| compound | symmetry | case | theory | remark | result | expt. |
|---|---|---|---|---|---|---|
| NbNi5Ga4 | P-3m1 | - | PBEsol, quasi-harmonic to first order | - | orientationally averaged linear TEC α at room temperature (GGA-PBEsol) 13.6 10⁻⁶/K; PBEsol mean coefficient of linear thermal expansion (CLTE) between 300 and 1000 K 14.3 10⁻⁶/K; thermodynamic Gruneisen parameter γth from PBEsol at room temperature 2.32; αV BT (300 K, PBEsol) 7.38 MPa/K | - |
| AlN | - | - | DFT (PBE) | - | atomic volume 10.7 Å³ per atom | volume = 10.43 Å³/atom (diffraction) |
| CaGeB2O6 | C2/c, #15 | - | r2SCAN meta-GGA | - | theoretical density 4.41 g cm⁻³; energy relative to competing phases 102 meV/atom; energy of cohesion 6.04 eV per atom | - |
| Ca2SnGe2 | P4/mbm, #127 | - | r2SCAN meta-GGA | - | net magnetization 0.00 μB/atom | - |
| ZrSiO4 | I4_1/amd, #141 | (1 1 0) facet, 9.3-Å-thick slab | DFT (PBEsol) | - | surface ionization energy 7.69 eV | - |
| vacancy on a threefold site with two neighboring silicon atoms in polar HfO2 at a relative chemical potential Δμ(O) of −1.5 eV | - | - | VASP (PBEsol, Makov-Payne) | - | relaxation energy E_rel of the first electron 1.55 eV; photoionization energy of the first trapped electron 2.61 eV; correlation energy (U) -0.564 eV; Eb 2.19 eV | - |
| Cs2TeF6 | R3m, #160 | - | r2SCAN meta-GGA | - | atomic volume 23.1 Å³ per atom | - |
| trigonal LiNbO3 | - | - | DFT (PBEsol) | - | atomic volume 10.5 Å³ per atom | volume = 10.62 Å³/atom (diffraction) |
| RuPd4AlI2 | I4/mmm, #139 | 2D sheet, 2 layers thick | PBE+D3(BJ) | - | energy of cleavage 0.50 J m⁻² | - |
| Li4Zn3BeN4 | P-43m, #215 | - | HSE06 hybrid DFT | - | net magnetization 0.00 μB/atom | - |
| K3Ag(PO4)2 | C2/m, #12 | - | r2SCAN meta-GGA | - | net magnetization 0.00 μB/atom | - |
| AcAuSn | P6_3mc, #186 | - | r2SCAN meta-GGA | - | atomic volume 29.0 Å³ per atom | - |
| ZrSiC2 | P3m1 | - | DFT-LDA | without LO-TO splitting | highest phonon wavenumber at q = 0 (without LO–TO splitting) 774 cm^-1 | - |
| cubic BaSnO3 | Pm-3m | - | DFT (PBEsol) | doubtful | reciprocal of the direction-averaged inverse hole effective mass 0.960 m0 | - |
| NbO2I | Ama2 | - | r²SCAN, averaged at 300 K | - | average hole effective mass 0.94 m0 | - |
| CoCrF6 | I4/m, #87 | start: HSE06 | spin-polarised G0W0@HSE06 | - | onset of empty d states above EC in HSE06-based G0W0 0.00 eV | - |